When an Ir(0001) slab (space group No. 166) (13.3 Å thick) is calculated with HSE06 hybrid DFT, the electronic density of states near the Fermi level (within about 0.2 eV) is 0.817 states/eV per atom.
In the lab, IrNb (P4/mmm) shows a Young's modulus of 268 GPa (L1_0). When IrNb (space group No. 123) is calculated with r2SCAN meta-GGA, the electronic density of states near the Fermi level (within about 0.2 eV) is 0.756 states/eV per atom, the average vF is 6.541 10⁵ m/s, the Voigt–Reuss–Hill shear modulus is 109.2 GPa, the modulus of elasticity (Hill average) is 289.5 GPa, the c11 is 449.1 GPa and the c12 is 154.9 GPa.
We ran TASK on O₂Ru (space group No. 136) (under +4.5% shear between [110] and [001]) and found that its electronic density of states near the Fermi level (within about 0.2 eV) is 0.515 states/eV per atom.
In the lab, CuO (C2/c) shows a shear modulus of 47 GPa (polycrystal, measured elastic data extrapolated to full density) and a Young's modulus of 125 GPa (polycrystal, measured elastic data extrapolated to full density). When CuO (space group No. 225) is calculated with LDA+U, the electronic density of states near the Fermi level (within about 0.2 eV) is 0.629 states/eV per atom, the average vF is 5.269 10⁵ m/s, the Voigt–Reuss–Hill shear modulus is 33.72 GPa, the modulus of elasticity (Hill average) is 96.38 GPa, the c11 is 245.8 GPa and the c12 is 217.1 GPa.
When MoRuV₂ (space group No. 123) is calculated with HSE12s, the electronic density of states near the Fermi level (within about 0.2 eV) is 0.334 states/eV per atom and the average vF is 5.190 10⁵ m/s.
We ran v2-sregTM on AlVSe4 (space group P2/m) (on the lattice of AlTaSe4) and found that its electronic density of states near the Fermi level (within about 0.2 eV) is 0.513 states/eV per atom, its spin polarization ratio near the Fermi energy is 44.63 % and its maximum site-projected spin moment is 0.790 μB.
We ran HSE06 hybrid DFT on an Ir₅Rh₄(0 0 1) slab (space group No. 71) (5.7 Å thick) and found that its electronic density of states near the Fermi level (within about 0.2 eV) is 0.879 states/eV per atom.
We ran DFT (PBEsol) on C₃NV₆ (space group No. 146) and found that its electronic density of states near the Fermi level (within about 0.2 eV) is 0.663 states/eV per atom, its Voigt–Reuss–Hill shear modulus is 134.7 GPa, its modulus of elasticity (Hill average) is 349.0 GPa, its c11 is 457.1 GPa, its c12 is 196.5 GPa and its c13 is 200.5 GPa.